First-principles data

Calculations on Rb2GdScO4 in Pbcm with PBEsol ΔSCF, scaled to measurement yield an estimated energy of the first Ce³⁺ 4f–5d absorption band of 2.22 eV.
Calculations on Sc₂GdRb₃O₆ in C2/m with r2SCAN+U ΔSCF, scaled to measurement yield an estimated energy of the first Ce³⁺ 4f–5d absorption band of 1.96 eV.
With PBEsol ΔSCF, scaled to measurement, we obtain for Cs2AcF5 in Pnma an estimated energy of the first Ce³⁺ 4f–5d absorption band of 4.19 eV.
With PBEsol ΔSCF, scaled to measurement, we obtain for Gd₂La₂Si₂O₇S₃ in I4₁/amd an estimated energy of the first Ce³⁺ 4f–5d absorption band of 3.50 eV.
Calculations on Lu2GeO5 in C2/c with r2SCAN+U ΔSCF, scaled to measurement yield an estimated energy of the first Ce³⁺ 4f–5d absorption band of 3.36 eV.
Calculations on SrCa2AlO4F in I4/mcm with PBEsol ΔSCF, scaled to measurement yield an estimated energy of the first Ce³⁺ 4f–5d absorption band of 3.14 eV.
With PBEsol ΔSCF, scaled to measurement, we obtain for AlLaSrBaO₅ in Pbcm an estimated energy of the first Ce³⁺ 4f–5d absorption band of 2.88 eV.
With r2SCAN+U ΔSCF, scaled to measurement, we obtain for MgCa₃Ba₄Na₂B₆N₁₂ in C2/m an estimated energy of the first Ce³⁺ 4f–5d absorption band of 2.03 eV.
Calculations on Ba₄SrH₄(CN₂)₃ in Pba2 with PBEsol ΔSCF, scaled to measurement yield an estimated energy of the first Ce³⁺ 4f–5d absorption band of 2.36 eV.
Calculations on LaNa₃H₂O₂ in I4/mmm with r2SCAN+U ΔSCF, scaled to measurement yield an estimated energy of the first Ce³⁺ 4f–5d absorption band of 2.25 eV.